Simulation summary

| Crystal | Space group | Method | Remark | Result | experiment |
|---|---|---|---|---|---|
| CoNiBeSi | R$\bar{3}$m | r2SCAN | - | largest atomic moment 0.85 μB; magnetisation 0.32 T; size of the spin polarisation at Fermi level 8 %; lead of parallel spins over the best other order 20 meV per magnetic atom | - |
| o-lithium manganese(III) oxide | - | r2SCAN | - | largest atomic moment 3.16 μB; magnetisation 0.00 T; lead of parallel spins over the best other order -132.7 meV per magnetic atom | ordered moment 3.69 μB (for Mn, 11 K, neutron powder diffraction) |
| Ba$_2$CuPdO$_4$ | P2$_1$/m | r2SCAN+rVV10 | - | largest atomic moment 0.48 μB; magnetisation 0.00 T; lead of parallel spins over the best other order -72 meV per magnetic atom | - |
| HfNbSe4 | R3m | r2SCAN+rVV10 | the magnetic order is undecided | largest atomic moment 0.59 μB; magnetisation 0.07 T; size of the spin polarisation at Fermi level 68 %; lead of parallel spins over the best other order 0.0 meV per magnetic atom | - |
| CsMnF4 | Pbam | r2SCAN | the magnetic order is undecided | largest atomic moment 3.25 μB; magnetisation 0.46 T; lead of parallel spins over the best other order 0.0 meV per magnetic atom | CsMnF4 (phase not stated): ordered moment 4.04 μB (for Mn, 2.2 K, neutron powder diffraction) |
| NaV$_3$(BO$_3$)$_2$(CO$_3$)$_2$ | P$\bar{1}$ | r2SCAN | - | largest atomic moment 1.65 μB; magnetisation 0.37 T; lead of parallel spins over the best other order 5.3 meV per magnetic atom | - |
| Cs$_2$MnO$_3$ | P2$_1$/m | r2SCAN+U | - | largest atomic moment 2.59 μB; magnetisation 0.00 T; lead of parallel spins over the best other order -84.7 meV per magnetic atom | - |
| CoPd$_3$Cl$_8$ | R$\bar{3}$m | r2SCAN+U | - | largest atomic moment 2.68 μB; magnetisation 0.00 T; lead of parallel spins over the best other order -3 meV per magnetic atom | - |
| Fe$_4$GaB$_4$ | Immm | r2SCAN | - | largest atomic moment 2.04 μB; magnetisation 1.04 T; size of the spin polarisation at Fermi level 46 %; lead of parallel spins over the best other order 24 meV per magnetic atom | - |
| UMnSiN | P4/nmm | r2SCAN+rVV10 | - | largest atomic moment 2.64 μB; magnetisation 0.79 T; size of the spin polarisation at Fermi level 16 %; lead of parallel spins over the best other order 5.9 meV per magnetic atom | - |
| TiFeAl | Ama2 | r2SCAN | - | largest atomic moment 2.35 μB; magnetisation 0.29 T; size of the spin polarisation at Fermi level 5 % | - |
| YNi4Cu | P6/mmm | r2SCAN | the magnetic order is undecided | largest atomic moment 0.42 μB; magnetisation 0.18 T; size of the spin polarisation at Fermi level 43 %; lead of parallel spins over the best other order 3 meV per magnetic atom | - |
| NdMg$_4$Te$_5$ | P$\bar{6}$m2 | r2SCAN+rVV10 | 4f moments left out; the magnetic order is undecided | largest atomic moment 0.35 μB; magnetisation 0.04 T; size of the spin polarisation at Fermi level 8 %; lead of parallel spins over the best other order 0.0 meV per magnetic atom | - |
| KFeCl4 | P1 | r2SCAN+U+rVV10 | - | largest atomic moment 3.90 μB | - |
| CoB$_9$N$_9$ | R3m | r2SCAN | the magnetic order is undecided | largest atomic moment 2.10 μB; magnetisation 0.24 T; size of the spin polarisation at Fermi level 57 %; lead of parallel spins over the best other order 0.0 meV per magnetic atom | - |
| CoVO(PO$_4$) | C2/c | PBEsol | - | largest atomic moment 2.24 μB; magnetisation 0.14 T; size of the spin polarisation at Fermi level 100 %; lead of parallel spins over the best other order -80 meV per magnetic atom | - |
| LiNi2FeO4 | I4/mmm | r2SCAN+U | - | largest atomic moment 3.95 μB; magnetisation 0.00 T; lead of parallel spins over the best other order -128 meV per magnetic atom | - |
| MnVO4 | C2/m | r2SCAN+U+rVV10 | the magnetic order is undecided | largest atomic moment 3.25 μB; magnetisation 0.00 T; lead of parallel spins over the best other order 0.0 meV per magnetic atom | - |
| MnMo$_2$O$_7$ | R$\bar{3}$ | r2SCAN | - | largest atomic moment 4.09 μB; magnetisation 0.00 T; lead of parallel spins over the best other order -10 meV per magnetic atom | - |
| NiWMoO7 | R3 | r2SCAN+U | the magnetic order is undecided | largest atomic moment 1.72 μB; magnetisation 0.13 T; lead of parallel spins over the best other order 0.0 meV per magnetic atom | - |
| Ba4MnO5 | Immm | r2SCAN+U | the magnetic order is undecided | largest atomic moment 3.29 μB; magnetisation 0.22 T; size of the spin polarisation at Fermi level 23 %; lead of parallel spins over the best other order 0.0 meV per magnetic atom | - |
| CoFe$_4$AlO$_8$ | P$\bar{1}$ | r2SCAN+U | - | largest atomic moment 3.92 μB; magnetisation 0.16 T; lead of parallel spins over the best other order -166 meV per magnetic atom | - |
| Zn$_4$FeScO$_7$ | P3m1 | r2SCAN+U | - | largest atomic moment 3.77 μB; magnetisation 0.00 T; lead of parallel spins over the best other order -229 meV per magnetic atom | - |
| monoclinic bismuth manganite | C2/c | r2SCAN+U | - | largest atomic moment 3.42 μB; magnetisation 0.75 T; lead of parallel spins over the best other order 28.9 meV per magnetic atom | saturation moment per atom 0.72 μB (monoclinic perovskite); BiMnO3 (monoclinic perovskite, C2): ordered moment 3.2 μB (for Mn, 20 K, neutron powder diffraction) |
| EuReB$_4$ | Cmmm | r2SCAN | - | largest atomic moment 6.44 μB; magnetisation 1.22 T; size of the spin polarisation at Fermi level 70 %; lead of parallel spins over the best other order 18 meV per magnetic atom | - |
| SrNi$_3$O$_6$ | C2/m | r2SCAN | the magnetic order is undecided | largest atomic moment 0.79 μB; magnetisation 0.19 T; lead of parallel spins over the best other order 0.0 meV per magnetic atom | - |
| Na$_2$NiF$_4$ | Cm | r2SCAN+rVV10 | the magnetic order is undecided | largest atomic moment 1.71 μB; magnetisation 0.27 T; lead of parallel spins over the best other order 0.0 meV per magnetic atom | - |
| perovskite KCoF3 | Pm-3m | r2SCAN+U | - | largest atomic moment 2.63 μB; magnetisation 0.00 T; lead of parallel spins over the best other order -51 meV per magnetic atom | ordered moment 3.3 μB (perovskite, for Co) |
| RbCu3V4O12 | Im-3 | r2SCAN | - | largest atomic moment 0.54 μB; magnetisation 0.00 T; size of the spin polarisation at Fermi level 100 % | - |
| Mn2Ni4AlGe | P4/mmm | r2SCAN | - | largest atomic moment 3.67 μB; magnetisation 1.10 T; size of the spin polarisation at Fermi level 38 %; lead of parallel spins over the best other order 91 meV per magnetic atom | - |
| CaNi$_3$Cu$_2$ | P6/mmm | r2SCAN | the magnetic order is undecided | largest atomic moment 0.23 μB; magnetisation 0.08 T; size of the spin polarisation at Fermi level 43 %; lead of parallel spins over the best other order 0.0 meV per magnetic atom | - |
| Tl2CuFeF6 | I4/mmm | r2SCAN+U | - | largest atomic moment 3.99 μB; magnetisation 0.00 T; lead of parallel spins over the best other order -26 meV per magnetic atom | - |